Simulation summary

| compound | symmetry | case | method | remark | theoretical band gap [eV] | lab value |
|---|---|---|---|---|---|---|
| Si0.933Ir0.067C | F-43m | random alloy | HSE06 | - | 0.50 | - |
| BaSrLaNbO6 | P222 | - | r²SCAN | - | 3.66 | - |
| AlSe2 (aluminum selenide) | C2/m | - | r²SCAN+rVV10 | - | 1.18 | - |
| Sc5Cu4Au intermetallic | P4/mmm | - | r²SCAN | - | 0.00 | - |
| Li2UTe3 (lithium uranium telluride) | C2/m | - | SOGGA | - | 0.00 | - |
| Mg6ZnO7 (magnesium zinc oxide) | I4/mmm | under biaxial strain of +2.4% in the (110) plane | HSE06 | - | 4.45 | - |
| CaPt2ZnSn | P4/nmm | - | r²SCAN | - | 0.00 | - |
| UTaO5 | P2221 | - | r²SCAN+U | - | 1.86 | - |
| NaCoO2 (sodium cobalt oxide) | P4/nmm | - | r²SCAN+SOC | not the ground state | 0.67 | - |
| NiInGaO4 (nickel indium gallium oxide) | Imma | - | HSE06 | - | 2.87 | - |
| LaAu2Zn2 | I4/mmm | +0.5% uniaxial strain along [001] | HSE06 | - | 0.00 | - |
| zinc-blende ZnSe | - | - | r²SCAN0 | - | 3.41 | band gap = 2.8 eV (cubic) |
| Ni3C (nickel carbide) | P6322 | - | HSE06 | - | 0.00 | - |
| NdPdSn intermetallic | P-62m | - | BEEF-vdW | 4f levels left out | 0.00 | - |
| Fe4Pt2Pd2Ni | C2/m | - | HSE06 | - | 0.00 | - |
| LiNdGe (lithium neodymium germanide) | P-62m | - | HSE06 | 4f levels left out | 0.00 | - |
| ThOHCl | R-3m | ultrathin sheet, 2-layer slab | HSE06+D3(BJ) | - | 5.43 | - |
| monoclinic Sm2O3 | - | - | HSE06 | 4f levels left out | 5.26 | Sm2O3 (B-form, C2/m): optical gap = 5.04 eV (film, 298 K, UV absorption edge) |
| Ru2ZnGa2 intermetallic | P4/mbm | - | r²SCAN | - | 0.00 | - |
| NaYTe4O10 | P42/nbc | with r2SCAN cell and atomic positions | LAK | - | 3.93 | - |
| 1T-ZrS2 | - | - | B3LYP | it relaxed far from the starting structure | 2.59 | band gap = 1.7 eV (1T) |
| BaMg2O3 | Immm | - | r²SCAN | - | 3.75 | - |
| Ba6Pd2I3Br | C2/m | - | r²SCAN+rVV10 | - | 0.00 | - |
| Cs2NiF5 | P4/mmm | - | sX-LDA | - | 3.43 | - |
| RbCrMo2O8 | P-3 | - | r²SCAN+U | - | 2.95 | - |
| AgReBr6 (silver rhenium bromide) | R-3 | - | HSE06 | - | 0.00 | - |
| GaZr3N2 | P63/mmc | - | r²SCAN | - | 0.00 | - |
| MgCd5S3Te3 | P3m1 | - | r²SCAN | - | 0.53 | - |
| Cs5KH6 (cesium potassium hydride) | C2/m | - | HSE06 | - | 3.28 | - |
| CuMgBeInTe4 | Pc | - | r²SCAN+rVV10 | - | 1.30 | - |
| wurtzite ZnO | - | - | HSE06 | - | 2.53 | band gap = 3.4 eV (298 K) |
| La6Pd6P17 (lanthanum palladium phosphide) | I-43m | - | r²SCAN | - | 0.00 | - |